Calculated properties

DFT-LDA predicts that Ba2HgMoO6 (space group Fm-3m) has a formation energy of -2.46 eV per atom.
r²SCAN+U predicts that Ba2AcUO6 (space group P21/c) (remark: One compound that might be among its lowest competing phases, Ba17U11O42 (from the Materials Project, space group P-1, with 70 atoms in its primitive cell), went uncalculated, so the energy above the hull may be too low) has an energy above hull of 0.0 meV/atom.
r2SCAN meta-GGA gives SrAuZn (space group P-6m2) a wavelength (dip in reflectance) of 610 nm and a reflectance (dip in reflectance) of 52 %.
r²SCAN+rVV10 gives Sn5SbTe4 (space group I4/mmm) a plasma frequency of 3.05 eV, a rms Fermi velocity of 6.49 ×10⁵ m/s, a resistivity times mean free path of 36.7 ×10⁻¹⁶ Ω m², a lowest plasma frequency of 2.46 eV, a highest plasma frequency of 3.31 eV and a resistivity times mean free path along best axis of 30.9 ×10⁻¹⁶ Ω m².